First-principles data

SrO₂ (C2/c, no. 15) by DFT (r2SCAN) (remark: without LO-TO splitting) → top optical phonon 882 cm⁻¹ [experiment: SrO2 (I4/mmm): highest zone-centre phonon 865 cm⁻¹ (powder, Raman)]
La₂N₂Se (C2/c, no. 15) by DFT (r2SCAN) (remark: without LO-TO splitting) → top optical phonon 1044 cm⁻¹
Pb₃SeTe₂ (Immm, no. 71) by PET-MAD-S 1.6 (machine-learned potential) (remark: without LO-TO splitting) → top optical phonon 110 cm⁻¹
PtIn4 (Im-3m) by DFT-PBEsol (remark: without LO-TO splitting) → top optical phonon 199 cm⁻¹
ZrSHCl (R3m) by rev-vdW-DF2 (remark: without LO-TO splitting) → top optical phonon 1358 cm⁻¹
SrScAsO (Pmc21) by DFT (r2SCAN) (remark: has imaginary modes; without LO-TO splitting) → top optical phonon 585 cm⁻¹
AuIn₃As₂S₂ (P4̄m2, no. 115) by DFT-PBEsol (remark: without LO-TO splitting) → top optical phonon 284 cm⁻¹
LaY₂TaO₇ (Cmcm, no. 63) by DFT (r2SCAN) (remark: without LO-TO splitting) → top optical phonon 854 cm⁻¹
Ga₃AlPAs₃ (Amm2, no. 38), +1.5% (001) biaxial strain, out-of-plane dimension fixed by DFT-PBEsol (remark: without LO-TO splitting) → top optical phonon 361 cm⁻¹
Lu₂O₂Te (P3̄m1, no. 164) by MACE-MPA-0 (machine-learned potential) (remark: without LO-TO splitting) → top optical phonon 389 cm⁻¹
Mn₂Ge (P6₃/mmc, no. 194) by DFT (r2SCAN) (remark: without LO-TO splitting) → top optical phonon 270 cm⁻¹
rock salt TlCl (Fm3̄m, no. 225) by r2SCAN+rVV10 (remark: without LO-TO splitting) → top optical phonon 85 cm⁻¹ [experiment: TlCl (Pm-3m): zone-centre TO phonon 63 cm⁻¹ (infrared reflectivity oscillator fit)]
HfTiGe₂ (P2/m, no. 10) by PET-OMat-S (machine-learned potential) (remark: without LO-TO splitting) → top optical phonon 275 cm⁻¹
Ca2SiAl (Cmcm) by DFT-PBEsol (remark: without LO-TO splitting) → top optical phonon 354 cm⁻¹
SrBiAsO₆ (P312, no. 149), ε_biax = +2.4% in the (0001) plane by DFT (r2SCAN) (remark: without LO-TO splitting) → top optical phonon 648 cm⁻¹
Li₂RuIn (F4̄3m, no. 216) by DFT (LDA) (remark: without LO-TO splitting) → top optical phonon 407 cm⁻¹
Sr₂Ru₄Si₂AsP (Amm2, no. 38) by hybrid DFT (HSE06) (remark: without LO-TO splitting) → top optical phonon 417 cm⁻¹
CuI (P3̄m1, no. 164) by PBEsol+D3(BJ) (remark: without LO-TO splitting) → top optical phonon 183 cm⁻¹ [experiment: CuI (zinc blende (gamma), F-43m): highest zone-centre phonon 133.3 cm⁻¹ (single crystal, 10 K, first-order Raman scattering)]
NiPtF₆ (R3̄, no. 148), ε_biax = +0.75% in the (101̄0) plane by hybrid DFT (HSE06) (remark: without LO-TO splitting) → top optical phonon 640 cm⁻¹
Ca2AuBi (Fm-3m) by PET-OMat-S (machine-learned potential) (remark: without LO-TO splitting) → top optical phonon 164 cm⁻¹
SiGe (R3̄m, no. 166), ε_biax = +2% in the (112̄0) plane by DFT-PBEsol (remark: without LO-TO splitting) → top optical phonon 471 cm⁻¹ [experiment: Si0.5Ge0.5 (diamond-type random alloy, Fd-3m): highest zone-centre phonon 490 cm⁻¹ (film, 300 K, Raman scattering)]
BaFeRhP2 (I-4m2), -0.5% uniaxial strain along [001] by PET-OMat-S (machine-learned potential) (remark: without LO-TO splitting) → top optical phonon 384 cm⁻¹
Mo₄Al (I4/m, no. 87) by PET-OMat-S (machine-learned potential) (remark: without LO-TO splitting) → top optical phonon 312 cm⁻¹
LiGaSnSe4 (I-4) by MACE-MPA-0 (machine-learned potential) (remark: without LO-TO splitting) → top optical phonon 292 cm⁻¹
Ba₂CN₂Br₂ (C2/m, no. 12), ε_biax = -0.5% in the (001) plane by DFT-PBEsol (remark: without LO-TO splitting) → top optical phonon 1988 cm⁻¹
MgCd₂ZnSe₄ (P4̄2m, no. 111) by DFT (LDA) (remark: without LO-TO splitting) → top optical phonon 299 cm⁻¹
Y₂Co₂In (P4/mbm, no. 127) by DFT-PBEsol (remark: without LO-TO splitting) → top optical phonon 261 cm⁻¹
YBS₃ (P2₁/c, no. 14) by DFT (r2SCAN) (remark: without LO-TO splitting) → top optical phonon 879 cm⁻¹
W₂IrNi (Pmm2, no. 25) by DFT (r2SCAN) (remark: doubtful: differences from other cells or methods may come from unequal k-meshes, smearings or other settings; without LO-TO splitting) → top optical phonon 228 cm⁻¹
Hf₂WGa₃ (R3̄m, no. 166) by PET-OMAD-S (machine-learned potential) (remark: without LO-TO splitting) → top optical phonon 313 cm⁻¹
SnC (P4₂/mnm, no. 136), +0.5% uniaxial deformation along [001] by r2SCAN+D3(BJ)-ATM (remark: without LO-TO splitting) → top optical phonon 698 cm⁻¹
NaICl₂ (C2/c, no. 15), ε_biax = +1% in the (001) plane by DFT-PBEsol (remark: without LO-TO splitting) → top optical phonon 262 cm⁻¹